Laboratory data

Measurements on Co2MnSn (D0_3, Fm-3m, Z = 4) yield a unit cell volume of 215 Å³.
Measurements on SrAg5 (CaCu5 type, P6/mmm, Z = 1) yield a unit cell volume of 128.8 Å³.
Measurements on C3H4O3N (P-1, 44 atoms per cell, 293 K, diffraction) yield a unit cell volume of 432.7 Å³.
By experiment, one obtains for BaSb2 (P21/m, Z = 6, diffraction) a unit cell volume of 632.4 Å³.
Measurements on Cs2SnI6 (Fm-3m, 36 atoms per cell, powder, diffraction) yield a unit cell volume of 1582 Å³.
By experiment, one obtains for H7C2BrN (P21/c, Z = 4, 293 K, diffraction) a unit cell volume of 451.6 Å³.
Measurements on Zn2GeO4 (R-3, hexagonal axes, Z = 18, undoped, XRD Rietveld refinement) yield a unit cell volume of 1671 Å³.
Measurements on TbCd3 (Cmcm, 16 atoms per cell, diffraction) yield a unit cell volume of 370.5 Å³.
Measurements on UO3 (ReO3 type, Pm-3m, Z = 1, unstable form) yield a unit cell volume of 71.78 Å³.
Measurements on SrO (cubic, Fm-3m, Z = 4) yield a unit cell volume of 137.4 Å³.
Measurements on EuGa3Cu (I4mm, Z = 2, 293 K, diffraction) yield a unit cell volume of 193.9 Å³.
By experiment, one obtains for Ba3TmRu2O9 (P63/mmc, 30 atoms per cell, diffraction) a unit cell volume of 431.1 Å³.
Measurements on ZrSn2 (C54 (TiSi2 type), Fddd, Z = 8, powder XRD) yield a unit cell volume of 536.3 Å³.
Measurements on C12H16N2NiO8 (P-1, 39 atoms per cell, 123 K, diffraction) yield a unit cell volume of 341.8 Å³.
Measurements on Ho (hcp, P63/mmc, 2 atoms per cell) yield a unit cell volume of 62.27 Å³.
By experiment, one obtains for C6H16O3N2Cl2 (P21, 58 atoms per cell, 100 K, diffraction) a unit cell volume of 571.5 Å³.